InGaN2 in Pna21 / r2SCAN / volume: 13 Å³ per atom
RbPbInTe3 in Cmcm / r2SCAN+rVV10 / volume: 38 Å³ per atom
Y20Si12C in P2/m / r2SCAN / volume: 24 Å³ per atom
TlPuF4 in P4/mmm / r2SCAN+U / volume: 18 Å³ per atom
MgHfIr4Zn2 in P4/mmm / r2SCAN / volume: 15 Å³ per atom
Mn2Ni3Si3 in P2_1/m / r2SCAN / volume: 12 Å³ per atom
BaMg2(PO4)2 in P-3 / r2SCAN / volume: 15 Å³ per atom
LaTaP2 in R-3m / r2SCAN-L / volume: 21 Å³ per atom
LaAg4Sn2 in P4_2/mnm / r2SCAN / volume: 22 Å³ per atom
KGaSnTe3 in Cmcm / r2SCAN+rVV10 / volume: 33 Å³ per atom
BaAgZn2 in R3m / PET-OMAD-S (machine-learned potential) / volume: 25 Å³ per atom
GdSnAl3 in I4mm / r2SCAN / volume: 22 Å³ per atom
ordered Cd0.5Mg0.5S0.5Se0.5 in Pm / r2SCAN / volume: 26 Å³ per atom
W2B3 in Cmcm / PET-OMat-S (machine-learned potential) / volume: 10 Å³ per atom
ordered Hf1.5Zr0.5Pd in P4mm / r2SCAN / volume: 19 Å³ per atom
pyrope garnet Mg3Al2Si3O12 / PBE+D3 / volume: 9 Å³ per atom [experiment: volume = 9.40 Å³/atom (diffraction)]